r²SCAN predicts that CoV2Se4 (C2/m, no. 12) has a shear modulus of 44 GPa and a Young's modulus of 109 GPa.
a hydrogen-like model (on r²SCAN's band mass) gives an In substitutional on Cd (In_Cd) in LiCu3Cd6Ga4S14 (C2, no. 5) (remark: a hydrogen-like estimate) a dopant donor level below the conduction-band bottom of 0.03 eV and a defect's deepest level, from the nearer band edge of 0.03 eV.
r²SCAN gives YBO3 (R-3c) an energy of formation of -3.39 eV per atom.
r²SCAN+rVV10 predicts that C10H10Cl2N2OS (P-1, no. 2) has a field gradient Vzz (O) of -14.8 ×10²¹ V/m², a field gradient's asymmetry (O) of 0.16, a quadrupole coupling size (O) of 9.16 MHz, a highest NQR line (O) of 2.73 MHz, a field gradient Vzz (S) of 20.1 ×10²¹ V/m² and a field gradient's asymmetry (S) of 0.84.
r²SCAN predicts that NbAsS (Immm, no. 71) (lattice parameters set to NbPS values) has a density of states within about 0.2 eV of the Fermi level of 0.643 states/eV per atom.
r²SCAN with HSE06 band edges predicts that F on S's site in Rb2Cu2TiS4 (P42/mcm) (remark: further charges may be stable) has a unpaired electrons (charge +1) of 0.00 and a unpaired electrons (charge 0) of 1.
r²SCAN gives Sr3MnN3 (Cmcm, no. 63) an electron density of states mass of 1.6 m_e, an effective density of conduction states at 300 K of 5.3e+19 per cm³, a distance to the next conduction band of its spin of 0.49 eV, a hole mass of 1.3 m_e, a hole density of states mass of 2.6 m_e and an effective density of valence states at 300 K of 1.1e+20 per cm³.
r²SCAN+rVV10 gives C8H12BrNO3 (P1, no. 1) an elastic constant (C24) of 0.0 GPa, an elastic constant (C25) of 0.0 GPa, an elastic constant (C26) of 4.3 GPa, an elastic constant (C34) of -0.2 GPa, an elastic constant (C35) of -2.0 GPa and an elastic constant (C36) of -1.2 GPa.
GGA-PBEsol predicts that NbGa3 (I4/mmm, no. 139) has a resistivity at 300 K of 24.2 μΩ cm.
r²SCAN gives InGaP2 (110) contacted by CrP2 an interface energy of 1.15 J/m².
HSE gives CaFe2O4-type BaDy2S4 (remark: without LO-TO splitting) a top optical phonon of 327 cm⁻¹.
r²SCAN+rVV10 with HSE06 band edges gives a Sb antisite on the In site (Sb_In) in In3AlSb4 (P-43m, no. 215) (defect formation energy minimized over growth conditions) (remark: further charges may be stable) a formation energy with Fermi level at valence band top (charge +2) of 0.57 eV, a formation energy with Fermi level at valence band top (charge +1) of 0.87 eV and a formation energy with Fermi level at valence band top (charge 0) of 1.52 eV.
rVV10 gives PoSe2 (C2/m, no. 12) (remark: doubtful: it relaxed to a cell whose proportions differ from the given one's by over 8%) a bulk modulus of 35 GPa.
r²SCAN gives HfPdAs (I4/mmm, no. 139) a unscreened plasma energy of free electrons of 3.58 eV, a least unscreened plasma energy over polarisations of 3.47 eV, a lowest plasmon of 18.26 eV, a sunlight absorbed by an opaque piece of 47 %, a daylight through a 10 nm film of 22 % and a width of hyperbolic range of 0.00 eV.
r²SCAN + spin-orbit coupling gives CsKPdCl6 (P312) a valence spin splitting of 0.00 meV and a conduction spin splitting of 4 meV.
diffusion Monte Carlo on cohesion (with LDA's fixed nodes) predicts that wurtzite-derived BeSiN2 has a cohesive energy by diffusion Monte Carlo of 5.87 eV per atom.
r²SCAN+D4 predicts that ZrTaS4 (P2/m, no. 10) has a density of 5.21 g/cm³, an energy above competing phases of 43 meV/atom and a states at Fermi level of 0.36 per eV per atom.
r²SCAN predicts that Nd3VO4Se3 (Pm, no. 6) has a hole mass (along a) of 2.5 m_e and a hole mass (along b) of 7.8 m_e.
MACE-MPA-0 (machine-learned potential) gives Mg2Y6Ga3Si (I4mm, no. 107) (ε_biax = -2.4% in the (001) plane, all other strains zero) an energy relative to the unstrained cell of 10.52 meV/atom and a mean in-plane stress, positive in tension of -3.048 GPa.
r²SCAN gives Y2Ru2Zn (Immm, no. 71) a resistivity times mean free path along worst axis of 19.0 ×10⁻¹⁶ Ω m² and a spin polarisation of current of -7 %.
r²SCAN predicts that CaPdSn2 (P2_1/m, no. 11) has a colour CIELAB (L*) of 75, a colour CIELAB (a*) of 0.00, a colour CIELAB (b*) of 1 and a colour CIELAB (C*) of 1.
HSE gives the C–Li complex (C_O–Li_i) in monoclinic HfO2 (P2_1/c, no. 14) (remark: at or just beyond a band edge in HSE06) a transition level above valence band (-1/-3) of 5.86 eV and a transition level below conduction band (-1/-3) of -0.17 eV.
r²SCAN predicts that Ni3Sn4 (C2/m) has a phonon energy below which half of the resistivity at 77 K lies of 14 meV.
r²SCAN+rVV10 with HSE06 band edges predicts that the orthorhombic SrZnO2 (001)/hexagonal InGaO3 (10-10) heterojunction, coincidence cell 2 has a valence offset (film less substrate) of 0.677 eV and a conduction offset (film less substrate) of 1.24 eV.
GGA-PBEsol gives TaNbV4 (F-43m, no. 216) (remark: without LO-TO splitting) a top optical phonon of 366 cm⁻¹.
r²SCAN gives FeAlCrO4 (Imma, no. 74) a volume of 10.0 Å³ per atom.
HSE predicts that a Fe substitutional on Te (Fe_Te) in TeO2 (C2/c, no. 15) (1 out of 8) (remark: doubtful: it includes the strain energy of another functional's geometry) has a substitution energy of 0.88 eV.
r²SCAN+rVV10 predicts that C12H12Cl2N2O4S (P-1, no. 2) has a nearest neighbours (H–N) of 1.04 Å, a nearest neighbours (C–H) of 1.08 Å, a nearest neighbours (C–C) of 1.38 Å, a nearest neighbours (O–S) of 1.46 Å and a nearest neighbours (C–Cl) of 1.72 Å.
Measurements on Nd2Si2O7 (P41) find a thermal conductivity of 1.2 W/(m K) (polycrystal, 295 K, steady-state thermoreflectance). r²SCAN predicts that G-type Nd2Si2O7 (P21/c) (temperature: 300) has a lattice thermal conductivity in its best direction at 300 K by the Boltzmann equation in r2SCAN of 1.55 W/(m K), a mean lattice thermal conductivity with one isotope of each element at 300 K by the Boltzmann equation in r2SCAN of 1.46 W/(m K), a share of the heat-carrying phonons' scattering that is by four-phonon collisions at 300 K by the Boltzmann equation in r2SCAN of 14.0 %, a free path beyond which half of the heat is carried at 300 K by the Boltzmann equation in r2SCAN of 7.0 nm, a lattice thermal conductivity along a at 300 K by the Boltzmann equation in r2SCAN of 1.42 W/(m K) and a lattice thermal conductivity along b at 300 K by the Boltzmann equation in r2SCAN of 1.40 W/(m K).
PET-OMAD-S (machine-learned potential) predicts that Rb3AuBr2 (Immm, no. 71) has an energy of formation of -1.23 eV per atom.
r²SCAN gives monoclinic LaTaO4 (P2_1/c, no. 14) (temperature: 300) a lattice thermal conductivity along c at 300 K by the Boltzmann equation in r2SCAN of 4.11 W/(m K).
r²SCAN gives Ca7CrN6 (Pbcn, no. 60) a volume of 15.6 Å³ per atom.